First-principles data

compound & space group & system & theory & remark & result & experiment \\
\hline
Sr$_3$Al$_2$As$_4$ & #15 & Se substitutional on As, site 8f at 0.16 0.08 0.57, in the growth that favours it most & r2SCAN+rVV10 with HSE06 band edges & - & formation energy for E$_F$ in the middle of the band gap 0.91 eV & - \\
Zr$_2$CoP & #11 & - & DFT-r2SCAN & - & magnetic moment per atom 0.00 μ_B/atom & - \\
Cu$_2$CdSnTe$_3$Se & #8 & 119Sn Mössbauer resonance & r2SCAN+rVV10 & - & δ(Sn) relative to CaSnO$_3$ or SnO$_2$ 2.03 mm/s; quadrupole splitting ΔE$_Q$ of Sn -0.21 mm/s; EFG tensor eigenvalue V$_{zz}$ for Sn 2.47 ×10²¹ V/m²; asymmetry parameter η of the Sn EFG tensor 0.23 & - \\
Ag$_6$SiO$_4$(SeO$_4$) & #141 & - & DFT-r2SCAN & - & mean vibrational frequency 309 cm-1; first-moment Debye temperature 593 K; widest gap in the phonon density of states 282 cm-1; zero-point energy correction 57.5 meV/atom; specific heat at constant volume at 298 K 0.361 J/g·K & - \\
NaMgPdCl$_6$ & #15 & - & DFT-r2SCAN & - & average QTAIM atomic volume of Na 9.7 Å³; average QTAIM atomic volume of Mg 5.5 Å³; average QTAIM atomic volume of Pd 13.9 Å³; average QTAIM atomic volume of Cl 30.4 Å³ & - \\
amorphous O-Al-Hf (25 at.% Al and 12.5 at.% Hf, balance O) & - & vacancy on the O site, mean over sites & DFT-HSE06 & this method missed its lab check; a learned potential made the glass & unrelaxed charge transition level from E$_{VBM}$, 0 → +1 in the 0 geometry 2.44 eV; vertical trap depth below the conduction band edge for q = 0 → +1 3.29 eV; unrelaxed charge transition level from E$_{VBM}$, -1 → 0 in the -1 geometry 4.09 eV; vertical trap depth below the conduction band edge for q = -1 → 0 1.69 eV; unrelaxed charge transition level from E$_{VBM}$, -2 → -1 in the -2 geometry 4.15 eV; vertical trap depth below the conduction band edge for q = -2 → -1 1.63 eV & - \\
ZrIrP & #189 & (10$\bar{1}$0) face, 16.6 Å film & r2SCAN+SOC & doubtful: it includes the strain energy of another functional's geometry & surface energy 2.09 J/m² & - \\
Mn$_2$Fe$_4$Ga$_2$C & #123 & - & DFT-r2SCAN & - & magnetic polarization J 1.77 T; electron spin polarisation at ε$_F$ -27 % & - \\
Cs$_2$BaNp$_2$S$_7$ & #139 & - & DFT-HSE06 & - & computed band gap 1.27 eV & - \\
Sc2ZrSe4 & Cmmm & - & PET-OMat-S (machine-learned potential) & - & lowest optical phonon frequency at Γ (imaginary shown as negative) 84.04 cm-1 & - \\
Ag$_2$MoTe$_4$ & #121 & - & rev-vdW-DF2 & without LO-TO splitting & highest optical phonon frequency at Γ 255 cm-1 & - \\
HP-KB$_3$O$_5$ & - & - & DFT-r2SCAN & - & B$_0$ 63 GPa & - \\
TiS$_3$ & #11 & - & r2SCAN+rVV10 & - & single-crystal elastic constant C11 115 GPa; single-crystal elastic constant C12 22.0 GPa; single-crystal elastic constant C13 9.6 GPa; single-crystal elastic constant C22 176 GPa; single-crystal elastic constant C23 16.8 GPa; single-crystal elastic constant C33 57.3 GPa & - \\
(C$_2$H$_{10}$N$_2$)(C$_4$H$_2$O$_4$) & #2 & - & r2SCAN+rVV10 & - & single-crystal elastic constant C11 49.1 GPa; single-crystal elastic constant C12 25.2 GPa; single-crystal elastic constant C13 26.5 GPa; single-crystal elastic constant C22 62.9 GPa; single-crystal elastic constant C23 18.3 GPa; single-crystal elastic constant C33 34.4 GPa & - \\
Cr2TeO6 & P42/mnm & (100) surface, ending in 3 O over Cr2Te & r2SCAN+U & - & surface energy 1.69 J/m² & - \\
sodalite-type Sr$_4$Al$_6$O$_{12}$(SO$_4$) & #217 & - & r2SCAN with spin–orbit coupling & - & spin-splitting energy ΔE (VB) 0.00 meV; spin splitting Δ$_{CB}$ 0.00 meV & - \\
Mn$_3$B$_2$ & #127 & - & DFT-r2SCAN & - & Im ε$_{inter}$ at ħω = 3 eV 13; Im ε$_{inter}$ at ħω = 5 eV 9.4 & - \\
Bi$_2$O$_2$BrI & #99 & - & r2SCAN+D3(BJ) & - & E$_{form}$ -1.30 eV per atom & - \\
Mg$_8$In$_3$Sn$_2$ & #65 & - & DFT-r2SCAN & - & Mg–Sn nearest-neighbor distance 2.90 angstrom; Mg–In nearest-neighbor distance 2.96 angstrom & - \\
Sr$_3$Fe$_2$IrO$_9$ & #164 & - & r2SCAN with spin–orbit coupling & - & anisotropy constant K 2.88 MJ/m³; MCA energy 1.1 meV per magnetic atom & - \\
NaBH4 & P42/nmc & - & LAK & in the model cell's axes, which needn't be the real crystal's & C11 49.4 GPa; C12 9.8 GPa; C13 13.6 GPa; C33 51.8 GPa; C44 10.0 GPa; C66 9.0 GPa & - \\
La$_4$Sn$_2$Bi & #122 & - & DFT-r2SCAN & - & site-resolved magnetic moment (La) 0.09 Bohr magnetons & - \\
Na$_3$Sr$_2$NbSe$_6$ & #12 & - & DFT-HSE06 & - & computed band gap 1.42 eV & - \\
FeTe & P2/c & - & DFT-r2SCAN & - & cell volume per atom 27.0 A^3/atom & FeTe (P63/mmc): volume 17.67 Å³/atom (diffraction) \\
RbNdSe$_2$ & #166 & - & DD-r2SCANH & 4f levels left out & DD-r2SCANH minimum direct gap minus fundamental gap 0.61 eV & - \\
Ga$_4$Al$_2$O$_9$ & #165 & - & DD-r2SCANH with spin-orbit coupling & - & computed band gap 7.02 eV & - \\
La$_3$Ir$_2$Pt$_2$Si$_4$ & #71 & - & DFT-r2SCAN & - & average net Bader charge per La atom 1.62 e; average net Bader charge per Ir atom -1.39 e; average net Bader charge per Pt atom -1.61 e; average net Bader charge per Si atom 0.28 e & - \\
TlRu(SO$_4$)$_2$ & #12 & - & DFT-HSE06 & - & computed band gap 2.40 eV & - \\
TcBe$_{16}$Sn$_8$Ge$_7$As$_{32}$ & #81 & - & DFT-r2SCAN & - & mass per unit volume 5.06 g/cm^3; ΔE vs. competing phases 41 meV/atom; cohesive energy 3.53 eV per atom & - \\
Rb$_2$AsCl$_5$ & #107 & on the lattice of Rb2AsBr5 & DFT-HSE06 & - & computed lowest direct bandgap 4.411 eV & - \\
Cs$_3$Ce$_2$ScS$_6$ & #12 & - & r2SCAN+rVV10 shifted to the HSE06 gap & - & RI (λ = 589 nm, ⊥ ab plane) 2.06; n$_a$(589 nm) 2.14; n$_b$(589 nm) 2.14 & - \\
Pb$_4$Sn$_4$Se$_2$TeS$_5$ & #6 & - & DFT-PBEsol & - & R(589 nm) 58.78 %; n(589 nm) 5.292; extinction coefficient κ (λ = 589 nm) 3.429; n(193 nm) 1.085; extinction coefficient κ (λ = 193 nm) 1.599 & - \\